r2SCAN predicts that IrInGa (Pnma, no. 62) has a worst-axis resistivity scaling figure of merit ρ<sub>0</sub> × λ of 21.6 ×10⁻¹⁶ Ω m².
r²SCAN+rVV10 gives Ag<sub>3</sub>SnCl<sub>8</sub> (C222, no. 21) a mean Bader atomic volume of silver of 18.1 Å³, a mean Bader atomic volume of tin of 12.5 Å³ and a mean Bader atomic volume of chlorine of 28.3 Å³.
r²SCAN+rVV10 predicts that BaAg2Si (R3m) has an electronic DOS in a window of about ±0.2 eV centered on the Fermi energy of 0.549 states/eV per atom and a Fermi-surface average of v<sub>F</sub> of 4.286 10⁵ m/s.
HSE06 predicts that Ti on Ga's site in beta-Ga2O3 (C2/m) has a total magnetic moment in charge state +1 of 0 μ_B and a total magnetic moment in charge state 0 of 1 μ_B.
r²SCAN+rVV10 gives GaSI (Pca2<sub>1</sub>, no. 29) an average net Bader charge per Ga atom of 1.23 e, an average net Bader charge per S atom of -0.89 e and an average net Bader charge per I atom of -0.34 e.
the study of adsorption in HSE06 (starting from r²SCAN's structures) gives a (100)-oriented rock-salt vanadium carbide surface (Fm-3m, no. 225) an energy of oxygen adsorption with the Heyd–Scuseria–Ernzerhof (HSE06) functional of 0.631 eV.
r²SCAN+rVV10 gives Sc<sub>2</sub>Te<sub>3</sub> (001) (Fddd) with an As<sub>2</sub>Se<sub>3</sub> (010) (P2<sub>1</sub>/c) overlayer a separation work of 0.43 J/m², a minimum distance across the interface d<sub>min</sub> of 2.94 Å and a dipole-induced potential shift at the interface of -0.58 eV.
In experiments on unstrained SiC (cubic, F-43m), the smallest direct gap is 6.0 eV (300 K). PBEsol gives 2H-silicon carbide (P6<sub>3</sub>mc, no. 186) (-1.5% strain applied along the [0001] axis) a theoretical minimum direct energy gap of 3.750 eV.
r²SCAN+rVV10 gives C4H5N3I2 (P-1) a slope of E<sub>g</sub> versus pressure of -6.3 meV/GPa, a theoretical volume deformation potential of the band gap a<sub>V</sub> of 0.07 eV, a theoretical hydrostatic deformation potential of the lowest direct gap (dE/d ln V) of -0.51 eV and a bulk modulus B of 10.6 GPa.
r²SCAN+rVV10 predicts that Pt<sub>2</sub>S<sub>5</sub> (Pmmm, no. 47) has a mean atomic volume of 19.5 A^3/atom.
PET-MAD-S 1.6 (machine-learned potential) gives ordered In<sub>0.8</sub>Al<sub>0.2</sub>N (Imm2, no. 44) a mean atomic volume of 14.4 A^3/atom.
r²SCAN+U predicts that MgNi<sub>2</sub>O<sub>4</sub> (Cmcm, no. 63) has a saturation magnetization of 0.37 T and a spin polarisation P(E<sub>F</sub>) of 100 %.
In the lab, Nb5GaSn2 (I4/mcm) shows a band gap of 0 eV (a metal, no gap). r2SCAN predicts that Nb<sub>5</sub>GaSn<sub>2</sub> (I4/mcm, no. 140) has a theoretical energy gap of 0.00 eV.
r²SCAN+U predicts that a neutral O vacancy in NiRh2O4 (I41md) (site 8b at 0 0.27 0.86, O-rich) (remark: Another defect let the crystal relax to a form that is 4 meV per atom lower, so the crystal is unstable at 0 K, and these numbers are for the undistorted form) has an E<sub>form</sub> of 3.18 eV.
r²SCAN+rVV10 with HSE06 band edges predicts that V on Mg's site in Mg4Te3S (Pmn21) (site 2a at 0 0.83 0.45, in the growth that favours it most) has a defect formation energy of the +3 charge state for E<sub>F</sub> at the valence band edge of 0.55 eV, a defect formation energy of the +2 charge state for E<sub>F</sub> at the valence band edge of -0.05 eV, a defect formation energy of the +1 charge state for E<sub>F</sub> at the valence band edge of -0.22 eV, a defect formation energy of the 0 charge state for E<sub>F</sub> at the valence band edge of 1.18 eV, a defect formation energy of the -1 charge state for E<sub>F</sub> at the valence band edge of 4.38 eV and a defect formation energy of the -2 charge state for E<sub>F</sub> at the valence band edge of 8.35 eV.
r²SCAN with HSE06 band edges predicts that interstitial Li in Sb2O3 (Pccn) (in the growth that favours it most) (remark: further charges may be stable) has a formation energy ΔE<sub>f</sub> with the Fermi level at the center of the bandgap of 0.80 eV.